orthorhombic TaNbRu2Cu4 (Pmm2, No. 25) (+2% [001] uniaxial strain) was studied in r2SCAN, where its mean atomic volume equals 13.7 Å^3/atom. Within r2SCAN, tetragonal AgGaTe2 (I-42d, No. 122) (temperature: 300) is found to have a lattice thermal conductivity along the c axis at room temperature (BTE, r2SCAN) of 1.72 W/m-K. Measurements on it find a thermal conductivity of 1 W/(m K) (chalcopyrite, 300 K). Within r2SCAN, Mg8NiPt2 (C2/m) is found to have an unscreened Drude plasma energy of 5.62 eV, a smallest principal Drude plasma energy ħω_p of 4.93 eV, a position of the lowest plasmon resonance of 12.49 eV, a plasmonic quality factor −ε1/ε2 at 633 nm of 0.81, a fraction of incident sunlight absorbed by an opaque specimen of 26 % and a T_lum (film thickness 10 nm) of 26 %. Within r2SCAN+rVV10, CaYBiSe4 (P2/m) is found to have a u_rms(Bi) along a at 298 K of 0.101 Å, an RMS atomic displacement (Bi, b axis, 298 K) of 0.098 Å, an rms vibrational amplitude of bismuth in the c direction at 298 K of 0.107 Å, a u_rms(Se) along a at 298 K of 0.098 Å, an RMS atomic displacement (Se, b axis, 298 K) of 0.095 Å and an rms vibrational amplitude of selenium in the c direction at 298 K of 0.099 Å. Within r2SCAN, hexagonal MgV4GaC2 (P-6m2, No. 187) is found to have a modulus of rigidity (G) of 107 GPa, an E of 260 GPa, a Poisson's ratio σ of 0.21, a mass density of 5.35 g cm⁻³, an inverse volume compressibility of 149 GPa and a universal anisotropy factor AU of 0.07. Co2GaAl (P4/mmm) was studied in r2SCAN, where its stiffness matrix element C11 equals 258 GPa, its stiffness matrix element C12 equals 146 GPa, its stiffness matrix element C13 equals 131 GPa, its stiffness matrix element C33 equals 332 GPa, its stiffness matrix element C44 equals 141 GPa and its stiffness matrix element C66 equals 151 GPa. orthorhombic SrMgCu2 (Pmmn, No. 59) was studied in r2SCAN, where its unscreened Drude plasma energy equals 5.30 eV, its smallest principal Drude plasma energy ħω_p equals 3.29 eV, its position of the lowest plasmon resonance equals 9.31 eV, its plasmonic quality factor −ε1/ε2 at 633 nm equals 1.5, its fraction of incident sunlight absorbed by an opaque specimen equals 27 % and its T_lum (film thickness 10 nm) equals 46 %. Within r2SCAN, half-Heusler ScNiSb is found to have a stiffness matrix element C11 of 218 GPa, a stiffness matrix element C12 of 60.6 GPa and a stiffness matrix element C44 of 71.5 GPa. Within r2SCAN, tetragonal Zr3Co5B2 (P4/mbm, No. 127) is found to have an EFG Vzz (B) of -0.18 ×10²¹ V/m², a η of the EFG at B of 0.92, a size of the B NMR quadrupolar coupling CQ of 0.174 MHz and a position of the highest-frequency peak in the boron NQR spectrum of 0.099 MHz. the C49-TiSi2/Si(111) contact, with C segregated at the interface was studied in r2SCAN, where its interfacial energy γ equals 1.41 J/m². Within r2SCAN, Pd4Al3Si (R3) is found to have a mean atomic volume of 14.2 Å^3/atom. Within r2SCAN, spinel MgRh2O4 (temperature: 300 K) is found to have a cutoff frequency for 50% of the phonon heat transport of 79 1/cm and a cutoff frequency for 90% of the phonon heat transport of 183 1/cm. tetragonal K2CrH5 (P4/mmm, No. 123) was studied in r2SCAN, where its K 3p orbital occupancy per atom equals 6.0, its occupied K 3p band centre relative to the VBM equals -12.55 eV, its Cr 3d orbital occupancy per atom equals 4.8, its occupied Cr 3d band centre relative to the VBM equals -0.69 eV, its H 1s orbital occupancy per atom equals 1.4 and its occupied H 1s band centre relative to the VBM equals -1.50 eV. Within r2SCAN, tetragonal SrFe4Si2P2 (P4/nmm, No. 129) is found to have a magnetic moment of 0.00 μB/atom. A neutral W vacancy in W2SeS3 (P-6m2) (site 1b at 0 0 0.5, W-rich) was studied in r2SCAN+rVV10, where its unrelaxed formation energy E_f equals 5.70 eV and its total magnetic moment change ΔM equals 2.2 Bohr magnetons. Within r2SCAN, orthorhombic HfMoB2 (Amm2, No. 38) is found to have a modulus of rigidity (G) of 200 GPa, an E of 475 GPa, a Poisson's ratio σ of 0.19, a mass density of 10.8 g cm⁻³, an inverse volume compressibility of 256 GPa and a universal anisotropy factor AU of 0.09. A missing S atom in tetragonal CuBS2 (I-42d, No. 122) was studied in r2SCAN with HSE06 band edges (remark: further charges may be stable), where its (+2/0) CTL above the VBM equals 0.77 eV, its (+2/0) CTL below the CBM equals 1.99 eV, its (0/-1) CTL above the VBM equals 1.56 eV, its (0/-1) CTL below the CBM equals 1.20 eV, its (-1/-2) CTL above the VBM equals 2.29 eV and its (-1/-2) CTL below the CBM equals 0.47 eV. Within r2SCAN, NiPt (P4/nmm) is found to have a magnitude of ms(Ni) with SOC of 0.86 Bohr magnetons, a magnitude of ms(Pt) with SOC of 0.20 Bohr magnetons and a net spin magnetisation including spin-orbit coupling of 0.99 μB per formula unit. cubic NaSr4B3N6 (Im-3m, No. 229) was studied in r2SCAN, where its heat capacity per unit mass at constant volume and 298 K equals 0.530 J/g·K. Sr2PdBr (P21/m) was studied in r2SCAN+rVV10, where its mean imaginary part of the interband dielectric function from 800 to 2500 nm equals 12. orthorhombic CoNiPt2 (Cmmm, No. 65) was studied in r2SCAN, where its EFG Vzz (Co) equals 6.20 ×10²¹ V/m², its size of the Co NMR quadrupolar coupling CQ equals 63.0 MHz, its position of the highest-frequency peak in the cobalt NQR spectrum equals 13.4 MHz and its EFG Vzz (Ni) equals -1.77 ×10²¹ V/m². Within r2SCAN + spin-orbit coupling, monoclinic Rb2SrCl6 (C2/m, No. 12) is found to have a r2SCAN Eg w/ SOC of 3.11 eV. Within HSE06 with r2SCAN's spin-orbit shift, HfNCl on PtTe2 is found to have a theoretical bandgap of PtTe2 of 0.646 eV and a theoretical bandgap of HfNCl of 3.37 eV. NaCl-type HgPo was studied in HSE06, where its mean atomic volume equals 30.2 Å^3/atom. In the lab, HgPo (Fm-3m) shows a volume of 30.52 Å³/atom (diffraction).